First-principles data

r²SCAN+rVV10 gives amorphous Se$_{43}$Ge$_{38}$Ga$_{19}$ (remark: a learned potential made the glass; this method failed its lab check; its conductivities tend to be low) a vibrational thermal conductivity at 100 K in the Allen–Feldman model of 0.206 W/mK, a vibrational thermal conductivity at 150 K in the Allen–Feldman model of 0.225 W/mK, a vibrational thermal conductivity at 200 K in the Allen–Feldman model of 0.233 W/mK, a vibrational thermal conductivity at 250 K in the Allen–Feldman model of 0.237 W/mK, a vibrational thermal conductivity at 400 K in the Allen–Feldman model of 0.242 W/mK and a vibrational thermal conductivity at 500 K in the Allen–Feldman model of 0.243 W/mK. r²SCAN predicts that NaAgF$_6$ [R-3, No. 148] (-1% [1-100] uniaxial strain) has a static relative permittivity of 4.1. r²SCAN+rVV10 gives RbTbIn2I6 [R3] (remark: 4f levels left out) an energy above the convex hull of 63 meV/atom and a calculated density of 4.47 g/cc. r²SCAN+rVV10 predicts that BaPtBi3 [Pmn21] has a ħω_p (intraband, unscreened) of 3.43 eV, a minimum unscreened ħω_p over polarizations of 3.17 eV, an energy of the lowest plasmon mode of 10.48 eV, a solar absorptance at zero transmittance of 43 %, a VLT (10 nm film) of 26 % and a spectral extent of optical hyperbolicity of 0.00 eV. r²SCAN+U gives Ba$_2$FeCrO$_5$ [Imma, No. 74] a net magnetic moment μ of 0.00 μB/atom. r²SCAN gives orthorhombic KNbO$_3$ (remark: has imaginary modes; without LO-TO splitting) a highest-frequency Γ mode without LO–TO splitting of 603 cm-1. In the lab, it shows a highest zone-centre phonon of 600 cm⁻¹ (orthorhombic perovskite, ceramic, 300 K, Raman). HSE06 with spin–orbit coupling predicts that IrSbS [Pca2$_1$, No. 29] has an intrinsic Seebeck coefficient along the a axis at 900 K of -253 μV/K, an intrinsic Seebeck coefficient along the b axis at 900 K of -97 μV/K and an intrinsic c-axis thermopower at 900 K of -69 μV/K. r²SCAN gives Be$_2$TeS [I-42d, No. 122] (remark: signs depend on the cell's orientation) a nonlinear optical coefficient d$_{14}$ of -3.44 pm/V. GGA-PBEsol predicts that TiS [P6$_3$/mmc, No. 194] (-3.6% axial strain along [1-100] at fixed cross-section) has a lowest zone-center optical phonon frequency (negative if imaginary) of 263.7 cm-1. r²SCAN predicts that TiNbGeC [P-6m2] has an imaginary part of the interband dielectric function at 3 eV of 15 and an imaginary part of the interband dielectric function at 5 eV of 13. r²SCAN+rVV10 predicts that K$_2$IrBr$_4$Cl$_2$ [C2/m, No. 12] has an enthalpy of formation of -1.22 eV per atom. r²SCAN predicts that Cu$_3$Zn$_2$ [R-3m, No. 166] has an enthalpy of formation of -0.05 eV per atom. r²SCAN+U gives Ti3O4 [P1] a calculated density of 4.51 g/cc and an E$_{compound}$ − E$_{competing}$ phases of 49 meV/atom. r²SCAN gives Ga_Al or Ga_In at the In$_{0.5}$Al$_{0.5}$As/InP(001) interface (1.43×10¹⁴/cm²) an E(solute at interface) − E(solute in bulk InP) of -0.03 eV, an E(solute at interface) − E(solute in bulk In$_{0.5}$Al$_{0.5}$As) of -0.07 eV, a dopant energy in bulk In$_{0.5}$Al$_{0.5}$As relative to bulk InP of 0.04 eV and a change in the band discontinuities ΔE$_v$ and ΔE$_c$ (In$_{0.5}$Al$_{0.5}$As minus InP) of 0.00 eV. GGA-PBEsol predicts that a neutral In-on-Pd antisite (site 1 of 3) in Mg4Pd3In [P4/mmm] (32-atom cell) has a N(E) within ~0.4 eV of E$_F$ of 0.322 states/eV per atom. GGA-PBEsol gives InGa$_4$P$_5$ [R3m, No. 160] (+2% axial strain along [0001] at fixed cross-section) an energy relative to the unstrained structure of 4.243 meV/atom and a uniaxial stress (tension positive) of 3.174 GPa. HSE predicts that Sc8Zr2ZnHg [I4/mmm] (+2% uniaxial strain along [110]) has a N(E) within ~0.4 eV of E$_F$ of 0.946 states/eV per atom, an energy relative to the unstrained structure of 2.281 meV/atom and a uniaxial stress (tension positive) of 1.645 GPa. r²SCAN+rVV10 gives the MoSSe/PtSeS vdW heterojunction an interlayer binding energy per unit area of 16.34 meV/Å², a d$_{int}$ of 3.424 Å and a potential step due to the interface dipole of -0.145 eV. r²SCAN+rVV10 with HSE06 band edges gives a film of monoclinic HfO$_2$ (10-1) on AgBr (110) an E$_v$(film) - E$_v$(substrate) of -1.55 eV and an E$_c$(film) - E$_c$(substrate) of 2.17 eV. PBEsol+D3 gives KNaAg$_2$Se$_2$ [P-3m1, No. 164] a volume of 22.9 Å3/atom. r²SCAN predicts that ScTaNbO$_6$ [P4$_2$nm, No. 102] has an E$_{coh}$ (SOC) of 7.07 eV per atom. r²SCAN predicts that Rb$_2$AlPu$_3$O$_{12}$ [R-3m, No. 166] has a net spin moment μ$_S$ from a spin-orbit calculation of 4.76 μB per formula unit. r²SCAN+rVV10 predicts that the Zn (0001)/KN$_3$ (100) interface has a shortest film–substrate distance of 2.31 Å and an interface dipole potential step ΔV of 0.981 eV. r²SCAN gives Zr$_5$Sb$_3$O [P6$_3$/mcm, No. 193] a shear modulus μ of 56.0 GPa, an elastic modulus (E) of 147 GPa, a Poisson's ratio (μ) of 0.31, a calculated density of 7.87 g/cc, a bulk modulus of 132 GPa and a universal anisotropy factor A$_U$ of 0.04. OFR2 predicts that the point defect C$_{\mathrm{Si}}^{0}$ (site 4 of 4) in TaSi$_2$C$_3$ [Cm, No. 8] (36-atom simulation cell, with respect to the elemental phases) (remark: doubtful: it includes the strain energy of another functional's geometry) has an energy of formation of 3.11 eV. GGA-PBEsol predicts that ScPd2In7 [I4/mmm] has a volume of 21.6 Å3/atom. r²SCAN gives Ta$_5$SnB$_2$ [I4/mcm, No. 140] an imaginary part of the interband dielectric function at 3 eV of 13 and an imaginary part of the interband dielectric function at 5 eV of 11. SevenNet-0 (machine-learned potential) predicts that SrMgAu$_2$Sn [I-4m2, No. 119] has a volume of 24.9 Å3/atom. HSEsol predicts that CuSn$_4$Se$_4$I [P3m1, No. 156] has a calculated minimum vertical gap between the valence and conduction bands of 0.61 eV, a calculated density of 6.14 g/cc and an E$_{compound}$ − E$_{competing}$ phases of 62 meV/atom. PBEsol+DMFT predicts that Mn$_2$AlGaN [P4/mmm, No. 123] (in the unit cell of Mn$_2$RuGaN) has a highest long-lived on-site d-electron moment in the paramagnetic (PM) phase of 1.733 Bohr magnetons, a maximum instantaneous local moment of a d shell of 2.519 Bohr magnetons and a mass enhancement m*/m of 3.703. r²SCAN with HSE06 band edges predicts that the point defect As$_{\mathrm{Si}}$ in chalcopyrite BeSiAs$_2$ [I-42d, No. 122] has a PL FWHM (300 K, hole capture, initial charge 0) of 0.21 eV. r²SCAN predicts that TiTe [Pnma] has a volume of 22.5 Å3/atom. Experimentally, TiTe (P63/mmc) has a volume of 20.34 Å³/atom (diffraction).